Task: estimate the r2SCAN+rVV10 shifted to the HSE06 gap result for C10H12O2S4W (P-1).
Answer: calculated absorption onset energy minus bandgap 0.00 eV, direct optical absorption onset E_onset at 10 μm⁻¹ 1.97 eV and photovoltaic efficiency limit of a 0.5 μm film from direct optical transitions 23.4 %

Q: What does r2SCAN give for Co3NiSi4 (R3)?
A: The absolute value of the nuclear quadrupole coupling constant of nickel is 2.78 MHz and the highest Ni NQR frequency is 1.39 MHz.

Q: What does r2SCAN give for La2 Pd5 Zn12 (R-3m)?
A: The free-carrier plasma frequency is 3.40 eV, the vF,rms is 3.86 ×10⁵ m/s, the ρλ is 18.0 ×10⁻¹⁶ Ω m², the smallest principal plasma frequency is 3.14 eV, the highest plasma frequency ωp in any direction is 3.87 eV and the ρ × λ (best axis) is 14.4 ×10⁻¹⁶ Ω m².

Q: What does PBEsol+SOC give for Cr2 Fe1 (Fmmm)?
A: The density of states N(E) averaged over approximately EF ± 0.2 eV is 0.908 states/eV per atom, the maximum spin magnetic moment on a single atom is 1.818 μ_B and the maximum absolute site-resolved orbital moment m_orb is 0.040 μ_B.

Q: What does r2SCAN give for L12 ZrIr3 (Pm-3m)?
A: The density of states at the Fermi level is 0.63 per eV per atom.

Q: What does r2SCAN give for a neutral missing Al atom (VAl) (site 3 of 4) in Al8 Ca1 Mg3 (P3m1) (36-atom supercell, elemental reference states)?
A: The defect formation enthalpy ΔHf is 0.82 eV.

Task: estimate the r2SCAN result for Ba1 In5 Y4 (P4/mmm).
Answer: 5p-projected electron count per In site in the occupied bands 2.3 and EF-referenced center of mass of the occupied In 5p partial DOS -2.00 eV

Q: What does r2SCAN give for Ni1 O6 Se1 Sr1 (P312)?
A: The V/N is 12.3 Å^3/atom.

Task: estimate the r2SCAN+rVV10 result for 1T-tantalum diselenide (P-3m1).
Answer: V/N 22.1 Å^3/atom
When TaSe2 (P63/mmc) is measured, the volume is 21.75 Å³/atom (diffraction).

Q: What does r2SCAN give for a random alloy of MoC0.5P0.5 (P-6m2)?
A: The ΔH_mix is 184.2 meV atom⁻¹, the alloy interaction parameter is 1.474 eV per shared site, the ρ is 7.85 g/cm3 and the V/V_Vegard − 1 is 1.3 %.

Q: What does HSE06 give for gold(III) fluoride (P6122)?
A: The calculated electronic band gap is 3.54 eV.

Task: estimate the r2SCAN result for Ba2 O15 P5 Rb1 (Pc).
Answer: energy spacing of the two uppermost valence bands 0.00 eV